We ran r²SCAN on VNiIr2 (R-3m) and found that its average volume per atom is 13.1 A^3/atom. When LaYb4O10B3 (Cm) is calculated with r²SCAN, the average volume per atom is 13.0 A^3/atom. We ran PBEsol on AlGaAsSb (P2/m) and found that its average volume per atom is 26.4 A^3/atom. We ran r²SCAN on CoFeZrGe2 (I-4m2) and found that its average volume per atom is 15.1 A^3/atom. When Al5AsSb4 (R3m) is calculated with PBEsol, the average volume per atom is 27.9 A^3/atom. When Ru5Ir (P-62m) is calculated with r²SCAN, the average volume per atom is 13.6 A^3/atom. When Cu4AgDy (I-4m2) is calculated with r²SCAN, the average volume per atom is 14.9 A^3/atom. As measured, TiCaSiO5 (C2/c) has a volume of 11.43 Å³/atom (diffraction). We ran PBEsol on TiCaSiO5 (C2/c) and found that its average volume per atom is 11.4 A^3/atom. Experimentally, LaC2 (I4/mmm) has a volume of 16.95 Å³/atom (diffraction). We ran r²SCAN on tetragonal LaC2 and found that its average volume per atom is 17.1 A^3/atom. When Tl3Pa2PuTe6 (C2/m) is calculated with r²SCAN+rVV10, the average volume per atom is 34.5 A^3/atom. When KFr2SbH2F4 (I4/mmm) is calculated with PBEsol, the average volume per atom is 21.4 A^3/atom. In experiments on unstrained Au2S (Pn-3m), the volume is 21.09 Å³/atom (diffraction). We ran HSE06 on Au2S (Pn-3m) (ε_[111] = +1.6%, uniaxial) and found that its average volume per atom is 24.9 A^3/atom.